DFT results

Experiment gives LuOI (P4/nmm) a volume of 22.80 Å³/atom (293 K, diffraction). PET-OMat-S+D3(BJ) (machine-learned potential) predicts that tetragonal LuOI (lutetium oxyiodide) (P4/nmm) has a volume of 21.9 Å³/atom.

r2SCAN+U gives tetragonal CuNiTeO6 (P4_2nm) a volume of 10.2 Å³/atom.

r2SCAN+D3(BJ) predicts that trigonal SnPt2Se6 (P-3m1) ((0001) plane strained biaxially by +0.5%) has a volume of 22.8 Å³/atom.

r2SCAN+rVV10 gives monoclinic Lu(OH)2Br (P2_1/m) a volume of 12.1 Å³/atom.

Experimentally, C6H12O6 (P-1) has a volume of 7.89 Å³/atom (180 K, diffraction). r2SCAN+rVV10 predicts that triclinic C6H12O6 (P-1) has a volume of 7.5 Å³/atom.

r2SCAN gives 3R-indium monoselenide a volume of 30.7 Å³/atom.

In experiments on NaAgO (I4/mmm), the volume is 17.43 Å³/atom (diffraction). r2SCAN+rVV10 predicts that tetragonal NaAgO (I4/mmm) has a volume of 16.7 Å³/atom.

r2SCAN+rVV10 predicts that monoclinic FrBr4 (P2_1/c) has a volume of 37.4 Å³/atom.

r2SCAN gives hexagonal NdPd2Pt3 (P6/mmm) a volume of 18.2 Å³/atom.

PBEsol gives Ag3Rh3Ir6Al4 (Cm) (at 4 GPa) a volume of 14.1 Å³/atom.

r2SCAN+U predicts that triclinic Li3MnV4O12 (P1) has a volume of 12.3 Å³/atom.

WC predicts that hexagonal LaAuZn (P-6m2) has a volume of 22.4 Å³/atom.